DFT results

r2SCAN+DMFT at 600 K with a fixed double counting, paramagnetic predicts that orthorhombic NTi4 (Cmmm) has a paramagnetic DMFT band gap of 0.0 eV, a DMFT mass enhancement 1/Z of 1.17, a γ_DMFT per f.u. of 6.5 mJ/(mol K²), a DMFT instantaneous local magnetic moment of 1.588 Bohr magnetons and a long-time local moment from DMFT of 0.11 Bohr magnetons.

DFT-r2SCAN gives YZn10Al2 (Fmmm) an unscreened plasma energy of the conduction electrons of 5.13 eV, a lowest principal unscreened plasma frequency of 4.69 eV, a lowest bulk plasmon energy of 13.15 eV, a quasi-static Q_LSPR (−ε_1/ε_2) at 633 nm of 0.20, a percentage of solar radiation absorbed by an opaque slab of 30 % and a daylight transmittance of a 10 nm film of 8 %.

DFT-r2SCAN predicts that monoclinic C2HgLa2 (C2/c) has a spectral width of the hyperbolic regime of 0.00 eV and an average imaginary part of the interband relative permittivity (800–2500 nm) of 31.

DFT-r2SCAN gives Rb3SrMg2F9 (P-3m1) an energy spacing of the two uppermost valence bands of 0.00 eV.

PET-MAD-S 1.6 (machine-learned potential) predicts that monoclinic Bi5SY6 (C2/m) has a Hill shear modulus of 32.93 GPa, a VRH Young's modulus of 81.74 GPa, a ν_H of 0.241, a longitudinal wave velocity of the polycrystalline aggregate of 3.593 km s⁻¹, a polycrystalline transverse sound velocity of 2.098 km s⁻¹ and a Debye temperature Θ_D from the average sound velocity of 223.5 K.

DFT (LDA) predicts that CdCN2 (I-4m2) has a lowest optical-branch frequency at the BZ center (negative for an imaginary mode) of 123.2 1/cm, a mean electronic dielectric constant ε_∞ of 3.587, a long-wavelength refractive index n_∞ averaged over polarisation directions of 1.894 and a n_e − n_o of 0.591.

DFT-r2SCAN gives a crystalline Re3Zr/amorphous ZrO2 gate stack (remark: a learned potential made the glass) a metal work function after separation from the dielectric of 3.933 eV and a work per unit area to separate the interface without relaxation of 3.785 J/m2.

DFT-r2SCAN gives rhombohedral C3NO3Sc8 (R-3m) a bulk modulus K of 161 GPa.

r2SCAN+rVV10 gives a TiSi2 (111) [Fddd]/Ba5Sb4 (001) stack a shortest nearest-neighbour distance across the interface of 2.73 Å and an interface dipole Δ of 2.41 eV.

DFT-r2SCAN gives tetragonal GeMnRh4Zn2 (P4/mmm) an electric field gradient V_zz at Ge of 0.53 ×10²¹ V/m², an EFG asymmetry parameter η at the Ge site of 0.66, a Ge NQCC (absolute value) of 2.51 MHz and a max. NQR freq. (Ge) of 0.403 MHz.

r2SCAN+DMFT at 600 K with a fixed double counting gives tetragonal CoLaSi (P4/nmm) (double counting: fixed, kelvin: 600) a minimum of the magnetic-ion character at the VBM and at the CBM (DMFT, 0 if gapless or if the gap is set by a wide band) of 0.00 %.

When MnB4 (P21/c) is measured, a = 5.896, b = 5.367, c = 5.503 Å (monoclinic, P2_1/c setting, powder XRD, on the paper's own axes). revTPSS predicts that monoclinic manganese tetraboride (P2_1/c) has a cell parameter a of 5.386 Å, a unit cell dimension b of 5.343 Å, a cell parameter along the c axis of 5.421 Å and a beta of 114.78 °.

DFT-r2SCAN predicts that ζ′-Ag2Ga has an average volume per atom of 16.8 A^3/atom.

Experiment gives PuCl3 (P63/m) a formation enthalpy of -230 kcal/mol, or -2.493 eV/atom (298 K). Experiment gives PuCl3 (hexagonal, P63/m) a density of 5.7 g/cm³ (293 K). r2SCAN+rVV10 predicts that PuCl3 (R-3) has an energy above hull (E_hull) of 104 meV atom⁻¹, an E_coh of 4.32 eV/atom, a mass per unit volume of 4.54 g/cm^3 and a formation energy with SOC of -2.385 eV/atom.

r2SCAN+U predicts that monoclinic copper selenate (C2/c) has a Curie point temperature of 13 K, a T_ord (mean field) of 17 K, a θ_CW of 17 K, an energy span of the magnon dispersion of 15 meV, a stiffness constant D in the magnon dispersion E = Dq² of 32 meV Å² and an A_exch of 0.15 pJ/m.

DFT-HSE06 gives orthorhombic AlMg3Sb3 (Pnma) a calculated E_gap of 0.22 eV.

DFT-r2SCAN gives orthorhombic lithium orthothiostannate a dimensionless Fröhlich hole–phonon coupling constant of 3.02, an E_bind of the hole polaron of 114 meV, a polaron mass for holes of 2.2 m_e and a mean LO phonon frequency ω_LO of 36 meV.

r2SCAN+rVV10 predicts that monolayer SnO on Nb2CS2 has an energy per unit area to separate the interface into unrelaxed slabs of 0.260 J/m2, an interfacial separation d_int of 3.45 Å, a contact work function of 5.82 eV and a shift of the vacuum level caused by the 2D overlayer of -0.592 eV.

r2SCAN+U gives triclinic Fe2O14P4Ra (P-1) an abs(m_spin) on Fe (SOC) of 4.06 Bohr magnetons.

DFT-r2SCAN predicts that tetragonal In2O6Pu (P4_2/mnm) has an average volume per atom of 13.4 A^3/atom.

DFT-r2SCAN gives triclinic In2Mg3Sn6 (P-1) an elastic constant C24 of 7.5 GPa, an elastic constant C25 of -0.6 GPa, an elastic constant C26 of -0.8 GPa, an elastic constant C34 of 2.8 GPa, an elastic constant C35 of 0.2 GPa and an elastic constant C36 of 3.7 GPa.

HSE06 + SOC predicts that electrons as charge carriers in orthorhombic cesium octahydrotriborate (Cmcm) has a Seebeck coefficient at room temperature and a carrier concentration of 1e+18 cm⁻³ of -543 μV/K, a Seebeck coefficient at room temperature and a carrier concentration of 1e+19 cm⁻³ of -348 μV/K, a Seebeck coefficient at room temperature and a carrier concentration of 1e+20 cm⁻³ of -182 μV/K and a Seebeck coefficient at room temperature and a carrier concentration of 1e+21 cm⁻³ of -116 μV/K.

DFT-r2SCAN predicts that monoclinic Ni2O5Zn (C2/m) has a formation enthalpy of -0.98 eV/atom.

DFT-r2SCAN predicts that tetragonal ordered Ga0.75Al0.25P (I-42m) has an average linear coefficient of thermal expansion (CTE) at 1000 K of 6.0 ppm/K and an average linear coefficient of thermal expansion (CTE) at 1300 K of 6.1 ppm/K.

r2SCAN+rVV10 with HSE06 band edges gives monolayer WS2 on Ir(110) (remark: this method failed a lab check: a barrier's change between two contacts, against spectra) an n-SBH of 0.984 eV and a p-SBH of 1.082 eV.

r2SCAN+U+rVV10 predicts that triclinic AuCl6TlV (P1) has a ⟨V_Bader⟩(Tl) of 29.2 Å³, a ⟨V_Bader⟩(Au) of 28.0 Å³, a ⟨V_Bader⟩(V) of 8.6 Å³ and a ⟨V_Bader⟩(Cl) of 28.3 Å³.

r2SCAN with HSE06 band edges predicts that a vacancy on the Hf sublattice in monoclinic Cu2HfSTe2 (C2/m) (Δμ at the growth limit of lowest defect ΔH_f) (remark: further charges may be stable) has a formation energy in the -2 charge state with the Fermi level at the valence band maximum of 2.54 eV, a formation energy in the -3 charge state with the Fermi level at the valence band maximum of 3.08 eV and a formation energy in the -4 charge state with the Fermi level at the valence band maximum of 4.13 eV.

r2SCAN+rVV10 gives triclinic C11H8O4 (P-1) an elastic constant C45 of 8.1 GPa, an elastic constant C46 of 2.8 GPa and an elastic constant C56 of 1.0 GPa.

r2SCAN+rVV10 predicts that orthorhombic As3Ge3Na (Pmc2_1) has a germanium 4s occupation number per atom of 1.5, a VBM-referenced center of mass of the occupied Ge 4s partial DOS of -8.25 eV, a germanium 4p occupation number per atom of 2.5, an arsenic 4s occupation number per atom of 1.6, a VBM-referenced center of mass of the occupied As 4s partial DOS of -10.50 eV and an arsenic 4p occupation number per atom of 3.6.

r2SCAN + SOC predicts that monoclinic C10H4Cl2N4S4 (P2_1/c) has a SOC-induced valence-band spin splitting of 0.00 meV, a VB spin-splitting coefficient α of 0.00 eV Å, a conduction-band spin splitting of 0.00 meV and a k-linear conduction-band spin-splitting coefficient of 0.00 eV Å.

r2SCAN + SOC gives electrons as charge carriers in monoclinic Ca3P4Si2 (P2_1/c) (remark: The undoped crystal's own electrons and holes change the coefficient by 10 μV/K or more up to 10¹⁸ per cm³ at 900 K, and the second set's often at heavier doping and lower temperature too. Those values hang on the gap, and on giving electrons and holes the same relaxation time. r2SCAN usually makes a gap too narrow. HSE06 gives these bands a gap of 1.52 eV) a (S²σ/τ)_max at room temperature of 12 ×10¹⁰ W/(m K² s), a (S²σ/τ)_max at T = 600 K of 28 ×10¹⁰ W/(m K² s) and a (S²σ/τ)_max at T = 900 K of 45 ×10¹⁰ W/(m K² s).

DFT-r2SCAN predicts that CaLa3Ir (C2) has a DOS at the Fermi level of 0.96 per eV per atom.